HSE06 gives monoclinic C3H10NO5P (P21/c) a calculated band gap of 6.72 eV.
HSE06 predicts that tetragonal AgCuMgGeTe4 (I-4) has a calculated band gap of 1.04 eV.
HSE06 predicts that triclinic C22H26Cl2N6Pd (P-1) has a calculated band gap of 4.06 eV.
HSE06 gives CaLa2MoO6 (P21/c) a calculated band gap of 1.91 eV.
HSE06 predicts that orthorhombic Ca2Ni2Ge (Fdd2) has a calculated band gap of 0.00 eV.
BLYP gives cubic CaF2 a calculated band gap of 7.11 eV. As measured, it has an optical gap of 11.11 eV (single crystal, synchrotron normal-incidence reflectance).
HSE06+D3(BJ) gives trigonal Zr2SSe2Te (P3m1) a calculated band gap of 0.00 eV.
r2SCAN+rVV10 predicts that rhombohedral Rb3Pu3SnSe8 (R-3m) has a calculated band gap of 0.00 eV.
HSE06 predicts that SrPbAlTaO6 (F-43m) has a calculated band gap of 4.66 eV.
HSE06 predicts that K2LiSrCl5 (Cmc21) has a calculated band gap of 6.54 eV.
HSE06 gives trirutile MgSb2O6 a calculated band gap of 3.20 eV. Experimentally, it has an optical gap of 4.05 eV (the middle of three measurements from 3.86 to 4.3 eV, at an unstated temperature).
HSE06 gives cubic TiS2 (Fd-3m) (uniaxially strained by -0.8% along [001]) a calculated band gap of 0.23 eV. Experiment gives TiS2 (P-3m1) a band gap of 0.3 eV (give or take 0.1, an indirect gap, at an unstated temperature, by angle-resolved photoemission, on a nearly stoichiometric sample).
PBEsol gives HfRuSb (F-43m) a calculated band gap of 0.00 eV.
HSE06 gives cubic Co8N (Fm-3m) ([001], [110] shear strain component = +4.5%) a calculated band gap of 0.00 eV.
WC predicts that orthorhombic Y3HfN4 (Cmmm) has a calculated band gap of 0.00 eV.
HSE06 gives tetragonal Li2SrSiO4 (I-42m) a calculated band gap of 6.96 eV.